Computed values

Calculations on Na3VTe4 (space group R3m) (at 4.5 GPa) with MACE-MPA-0+D3(BJ) (machine-learned potential) yield a volume of 24.7 Å³/atom.
Calculations on As$_{4}$FeMn (space group #10) with r²SCAN yield a volume of 16.6 Å³/atom.
With r²SCAN, we obtain for Cu3Zn (space group Pm-3m) a volume of 11.9 Å³/atom.
Calculations on Sr5OSe4 (space group I4/mmm) (at 1 GPa) with GGA-PBEsol yield a volume of 27.0 Å³/atom.
With PET-MAD-S 1.6 (machine-learned potential), we obtain for RbBr (rubidium bromide) (space group #194) a volume of 41.6 Å³/atom. As measured, RbBr (Fm-3m) has a volume of 40.65 Å³/atom (diffraction).
With GGA-PBEsol, we obtain for Cr$_{2}$Rh$_{3}$Zn (space group #123) a volume of 13.2 Å³/atom.
Calculations on Ag$_{2}$KPo$_{2}$Rb (space group #164) with r²SCAN+rVV10 yield a volume of 34.1 Å³/atom.
Calculations on C$_{5}$Ni$_{2}$Ta$_{5}$ (space group #139) with r²SCAN yield a volume of 11.2 Å³/atom.
Calculations on Cu$_{2}$O$_{2}$ScSe$_{2}$Y (space group #99) with GGA-PBEsol yield a volume of 15.1 Å³/atom.
Calculations on S$_{3}$Se$_{3}$Sn$_{4}$Zn$_{2}$ (space group #12) (at 4.5 GPa) with GGA-PBEsol yield a volume of 21.0 Å³/atom.
With MS1, we obtain for Al$_{4}$AsNP$_{2}$ (space group #156) (at 7.5 GPa) a volume of 17.3 Å³/atom.
With GGA-PBEsol, we obtain for ScHfZnGa3Al10 (space group P4mm) a volume of 16.5 Å³/atom.
Calculations on Ti3Te (space group Pm-3n) (+2% uniaxial strain along [001]) with r²SCAN+SOC yield a volume of 17.6 Å³/atom.
With r²SCAN, we obtain for NaCl-type silver(I) fluoride a volume of 14.9 Å³/atom. Experimentally, AgF (Fm-3m) has a volume of 14.89 Å³/atom (diffraction).
With r²SCAN, we obtain for Hf$_{2}$N$_{4}$NbSc (space group #10) a volume of 11.3 Å³/atom.
Calculations on KNaMg2P2 (space group P4mm) with r²SCAN yield a volume of 23.3 Å³/atom.
With r²SCAN, we obtain for HMg$_{2}$NaO$_{9}$Si$_{3}$ (space group #2) a volume of 10.3 Å³/atom.
Calculations on Pr2GaSbO7 (space group Imma) with r²SCAN yield a volume of 13.1 Å³/atom.
With r²SCAN, we obtain for Br$_{6}$TiY (space group #225) a volume of 38.1 Å³/atom.
With PET-OMAD-S (machine-learned potential), we obtain for Ge$_{4}$HfNb$_{4}$Ti$_{2}$Zr (space group #38) (at 16 GPa) a volume of 15.8 Å³/atom.
With HSE, we obtain for HfNiGa (space group I4mm) a volume of 15.3 Å³/atom.
With r²SCAN+rVV10, we obtain for Al$_{3}$As$_{5}$Ba$_{3}$ (space group #167) a volume of 29.1 Å³/atom. In the lab, it shows a volume of 29.11 Å³/atom (200 K, diffraction).
With r²SCAN, we obtain for Pt$_{2}$RhSc$_{4}$ (space group #166) a volume of 19.2 Å³/atom.
With r²SCAN+rVV10, we obtain for ordered BeTe$_{0.75}$Se$_{0.25}$ (space group #215) a volume of 21.0 Å³/atom.
Calculations on Mn3CoAl4 (space group P4/mmm) with r²SCAN yield a volume of 12.9 Å³/atom.
Calculations on B$_{5}$CuO$_{10}$Tb (space group #72) with r²SCAN yield a volume of 9.9 Å³/atom. In the lab, B5CuO10Tb (Iba2) shows a volume of 9.91 Å³/atom (diffraction).
Calculations on Rh$_{5}$SiZr$_{2}$ (space group #55) with r²SCAN yield a volume of 15.0 Å³/atom.
Calculations on Hf$_{2}$SbW (space group #123) with rVV10 yield a volume of 20.5 Å³/atom.
With r²SCAN+D3(BJ), we obtain for Ga$_{4}$Sb$_{2}$SnTe (space group #42) ((001) in-plane biaxial strain of +0.8%) a volume of 29.2 Å³/atom.
With MACE-MPA-0 (machine-learned potential), we obtain for Al$_{4}$CoFe$_{2}$Mn$_{5}$ (space group #107) a volume of 12.2 Å³/atom.
With r²SCAN+rVV10, we obtain for Ba6Sb3P (space group P21/c) a volume of 45.0 Å³/atom.
Calculations on CoMo$_{2}$Pt (space group #25) with r²SCAN yield a volume of 14.2 Å³/atom.